Simulation summary

cubic antiperovskite Ca3GeO, +0.75% uniaxial deformation along [001]
functional: HSE06
cell volume per atom: 21.1 A^3/atom
measured: unstrained Ca3GeO (Pm-3m): volume 21.14 Å³/atom (diffraction)

Ag2FeAlO4 (space group P-3m1)
functional: r²SCAN+U
formation enthalpy: -1.69 eV/atom

Pd4AgSb (space group C2/m)
functional: r2SCAN
Pd 4d electron count per atom (filled states): 9.4
occupied Pd 4d band center relative to the Fermi level: -2.64 eV
Ag 4d electron count per atom (filled states): 9.8
occupied Ag 4d band center relative to the Fermi level: -4.73 eV
Sb 5s electron count per atom (filled states): 1.6
occupied Sb 5s band center relative to the Fermi level: -10.15 eV

gamma-calcium sulfate (space group P6_222)
functional: r2SCAN
clamped-ion dielectric permittivity ε(∞): 2.34
wavenumber of the lowest optical phonon at the Γ point: 42 1/cm
highest Γ-point phonon frequency including LO–TO splitting: 1240 1/cm
mean wavenumber of the polar vibrational modes: 233 1/cm
measured: CaSO4 (anhydrite, Cmcm): electronic permittivity 2.5 (polycrystal, at optical frequencies)

Ti3W7N12 (space group P-31m)
functional: r2SCAN
mass per unit volume: 11.75 g/cc
cohesion energy: 6.57 eV/atom
DOS at the Fermi level: 0.39 per eV per atom

LaTiRh2Al (space group I-4m2)
functional: r2SCAN
modulus of the titanium nuclear quadrupole coupling e²Qq/h: 14.0 MHz
Ti NQR frequency ν_NQR (highest line): 2.99 MHz
Vzz at the Rh nucleus: 11.5 ×10²¹ V/m²
(Vxx − Vyy)/Vzz at the Rh site: 0.54
Vzz at the Al nucleus: 0.10 ×10²¹ V/m²
(Vxx − Vyy)/Vzz at the Al site: 0.00

CsLiS (space group P-6m2)
functional: PET-OMAD-S (machine-learned potential)
lowest zone-center optical phonon frequency (negative if imaginary): 96.38 1/cm

BeRuSi (space group I4mm)
functional: SevenNet-l3i5+D3(BJ) (machine-learned potential)
lowest zone-center optical phonon frequency (negative if imaginary): 258.1 1/cm

Pb3Mn5V2O16 (space group P-3m1)
functional: r²SCAN+U
local magnetic moment on V: 0.07 μ_B

FePd2F8 (space group C2/m)
functional: r²SCAN+U
remark: has imaginary modes; without LO-TO splitting
ω_max(Γ): 589 1/cm

KScTe2 (space group P6_3/mmc)
functional: HSEsol
bulk modulus K: 34 GPa

Li6CuB4O10 (space group P-1)
functional: r²SCAN+U
average volume of lithium atoms by Bader partitioning: 3.0 Å^3
average volume of copper atoms by Bader partitioning: 10.3 Å^3
average volume of boron atoms by Bader partitioning: 1.6 Å^3
average volume of oxygen atoms by Bader partitioning: 16.3 Å^3

LaPt2Al2 (space group P4/nmm)
functional: r2SCAN
nearest-neighbour bond length d(Pt–Al): 2.51 Å
nearest-neighbour bond length d(La–Pt): 3.31 Å

HfCrGe (space group P-62m)
functional: r2SCAN
Hf 5d electron count per atom (filled states): 3.1
occupied Hf 5d band center relative to the Fermi level: -2.33 eV
Cr 3d electron count per atom (filled states): 5.1
occupied Cr 3d band center relative to the Fermi level: -1.82 eV
Ge 4s electron count per atom (filled states): 1.3
occupied Ge 4s band center relative to the Fermi level: -9.52 eV

CaAgP3O9 (space group P-1), electrons
functional: r²SCAN + spin-orbit coupling
Seebeck coefficient α for a doping density of 1e+18/cm³ at 600 K: -522 μV K⁻¹
Seebeck coefficient α for a doping density of 1e+19/cm³ at 600 K: -325 μV K⁻¹
Seebeck coefficient α for a doping density of 1e+20/cm³ at 600 K: -146 μV K⁻¹
Seebeck coefficient α for a doping density of 1e+21/cm³ at 600 K: -34 μV K⁻¹

Y10NiCd3 (space group P6_3/mmc)
functional: r2SCAN
electronic DOS at the Fermi energy: 0.65 per eV per atom